Simulation summary

When La8Sb5Sn in I-4 is calculated with r2SCAN+rVV10, the elastic constant (C11) is 110 GPa, the elastic constant (C12) is 32.2 GPa, the elastic constant (C13) is 32.9 GPa, the elastic constant (C33) is 111 GPa, the elastic constant (C44) is 23.9 GPa and the elastic constant (C66) is 23.8 GPa.
When MoPt4Rh4 in P1 is calculated with DFT (r2SCAN), the electrons per atom (filled shells, Mo 4d) is 5.0, the band centre from the Fermi level (filled shells, Mo 4d) is -3.36 eV, the electrons per atom (filled shells, Rh 4d) is 8.2, the band centre from the Fermi level (filled shells, Rh 4d) is -2.88 eV, the electrons per atom (filled shells, Pt 5d) is 8.8 and the band centre from the Fermi level (filled shells, Pt 5d) is -3.90 eV.
When SrHBr in P4/nmm is calculated with DFT (r2SCAN), the nearest neighbours (Sr–H) is 2.52 Å and the nearest neighbours (Sr–Br) is 3.21 Å.
We ran r2SCAN+rVV10 on pyrite-type CdSe2 (T = 300 K) and found that its lattice thermal conductivity is 1.7 W/(m K), its isotopically pure lattice thermal conductivity is 1.7 W/(m K), its lattice thermal conductivity in 100 nm grains is 1.2 W/(m K), its lattice thermal diffusivity is 1.0 mm²/s, its isochoric heat capacity is 1.64 MJ/(m³ K) and its heat capacity weighted anharmonic linewidth percent of frequency is 4.5.
When a sheet of Cr2Te2BrI in Pmm2 (2 layers) is calculated with HISS, the magnetic moment is 1.01 μB per atom.
When FeO6Ru3 in Cmmm is calculated with r2SCAN+U, the site moments (Fe) is 3.47 μB.
We ran DFT (r2SCAN) on CaNi2As2 in I4/mmm and found that its plasma energy (a) is 4.3 eV and its plasma energy (c) is 5.7 eV. Measurements on it find a plasma energy of 4.34 eV (single crystal, in the basal plane, 300 K, ab-plane reflectance).
We ran DFT (r2SCAN) on AgBa2O6Ta in Fm-3m (T = 300 K) and found that its lattice thermal conductivity is 4.8 W/(m K), its isotopically pure lattice thermal conductivity is 4.8 W/(m K), its lattice thermal conductivity in 100 nm grains is 3.8 W/(m K), its lattice thermal diffusivity is 2.0 mm²/s, its isochoric heat capacity is 2.46 MJ/(m³ K) and its heat capacity weighted anharmonic linewidth percent of frequency is 2.5.
When CaInPd2 in P63/mmc is calculated with DFT (r2SCAN), the elastic constant (C11) is 139 GPa, the elastic constant (C12) is 71.3 GPa, the elastic constant (C13) is 40.5 GPa, the elastic constant (C33) is 80.3 GPa and the elastic constant (C44) is 28.4 GPa.
When BaGa4Sr in F-43m is calculated with MACE-MPA-0 (machine-learned potential), the lowest optical phonon at the zone centre (negative if imaginary) is 69.47 cm⁻¹.
We ran DFT (LDA) on AlGaHf10Zn4 in Cmmm (remark: doubtful: it includes the strain energy of another functional's geometry) and found that its energy of mixing from Hf5Zn2Al and Hf5Zn2Ga in the I4/mmm structure is 0.495 meV/atom.
When ClLa2O4Y in P4/mmm is calculated with hybrid DFT (HSE06), the calculated smallest direct gap is 4.553 eV.
We ran r2SCAN+rVV10 shifted to the HSE06 gap on Cd2Mg2SeTe3 in C2 and found that its calculated onset above band gap is 0.08 eV, its onset of direct absorption at 10 per μm is 3.47 eV, its direct absorption at 589 nm is 0.00 per μm and its efficiency of an ideal solar cell 0.5 μm thick by direct absorption is 14.0 %.
When S8V5 in C2/m is calculated with time-dependent r2SCAN, the main peak of electron energy loss by TDDFT is 22.1 eV.
When InMn2Zr2 in Cmmm is calculated with DFT (r2SCAN), the mean spins with what they induce (Mn) is 3.84 μB.
We ran DFT (r2SCAN) on MgRuSn in I4mm and found that its bulk modulus is 116 GPa.